DFT results

According to HSE06, Pb₃O₄ (red lead) in Pbam, no. 55 has a computed smallest direct gap of 2.572 eV. According to DD-RSH-CAM, ScInN2 in C2/m has a computed smallest direct gap of 2.683 eV. At the GW (G₀W₀@r²SCAN) level, C15H10O2 in P-1 shows a computed smallest direct gap of 3.591 eV. According to evGW0@PBEsol, TaN (tantalum nitride) in I4₁md, no. 109 (+2.4% biaxial strain in the (001) plane, other dimensions held) has a computed smallest direct gap of 1.075 eV. According to SG4, the (010) surface of Zn2SeTe in Cm (10.4 Å film) has a computed smallest direct gap of 1.668 eV. Experiment gives bulk ZnSe0.5Te0.5 (alloy, F-43m) a band gap of 2.3 eV. At the LDA level, ZnAl2Se4 in R-3m shows a computed smallest direct gap of 1.087 eV. In the lab, ZnAl2Se4 (I-4) shows a band gap of 3.52 eV (13 K, optical energy gap). According to HSE06, NaAg2AlCl6 in Fm-3m has a computed smallest direct gap of 3.129 eV. According to SCAN, ScWN3 in P21/m has a computed smallest direct gap of 1.383 eV. At the HSE06 level, GaAl2P2As in Imm2 shows a computed smallest direct gap of 2.388 eV. According to PBEsol, ordered LiCdP₀.₅As₀.₅ in R3m, no. 160 has a computed smallest direct gap of 0.243 eV. At the r2SCAN level, YSc₅N₆ in P-3m1, no. 164 shows a computed smallest direct gap of 1.182 eV. According to PBEsol, ordered Ba₀.₅Sr₀.₅MoO₄ in Pm, no. 6 (-1.6% biaxial strain in the (100) plane) has a computed smallest direct gap of 3.907 eV. As measured, Ba0.5Sr0.5MoO4 (alloy, I41/a) has a band gap of 4.71 eV (nanostructure, UV-visible absorption). According to HSE06, GeSn2SiO8 in Cmm2 has a computed smallest direct gap of 3.432 eV. At the HSE06 level, AgCuCl₆ in R-3, no. 148 (at 3 GPa) (remark: doubtful) shows a computed smallest direct gap of 0.542 eV. At the LDA (VWN) level, SiTe in Cmc21 (-3% biaxial strain in the (010) plane, other dimensions held) shows a computed smallest direct gap of 0.207 eV. According to r2SCAN, a (010) slab of Ga₂AlP₂Sb in Cm, no. 8 (6.0 Å film) has a computed smallest direct gap of 0.750 eV. At the HSE06 level, ordered Rb₀.₅Na₀.₅MgP in P4mm, no. 99 shows a computed smallest direct gap of 1.983 eV. According to PBE0, SbS2 in C2/m has a computed smallest direct gap of 2.087 eV. At the HSE06 level, ordered MgTiIrIn₀.₅Al₀.₅ in P-4m2, no. 115 (-0.5% biaxial strain in the (001) plane) shows a computed smallest direct gap of 1.537 eV, a median energy of the optical transitions of 3.505 eV, an energy relative to the unstrained cell of -0.183 meV/atom and a mean in-plane stress, positive in tension of -0.756 GPa. At the HSE06+D3 level, CI₄ (carbon tetraiodide) in Cmc2₁, no. 36 shows a computed smallest direct gap of 2.632 eV. According to HSEsol+SOC, TiSnPtS₆ in R3, no. 146 (+1.2% biaxial strain in the (0001) plane) has a computed smallest direct gap of 1.577 eV. According to SOGGA, MgNa₂SnS₄ in P-42m, no. 111 has a computed smallest direct gap of 1.689 eV. At the rVV10 level, PtCl₃I in C2/m, no. 12 (-2.4% biaxial strain in the (001) plane) shows a computed smallest direct gap of 0.575 eV. According to HSE06, KO (potassium peroxide) in P4₂/mnm, no. 136 has a computed smallest direct gap of 3.192 eV and a median energy of the optical transitions of 12.60 eV. At the HSE06+D3 level, a sheet of InGa3Te2Se2 in Cm (1 layer) shows a computed smallest direct gap of 1.554 eV. According to HSE06+D3, Cl (chlorine) in P2₁/c, no. 14 (at 4.5 GPa) has a computed smallest direct gap of 4.016 eV. At the DD-RSH-CAM level, Ag₂CdSiTe₄ in I-42m, no. 121 shows a computed smallest direct gap of 1.174 eV.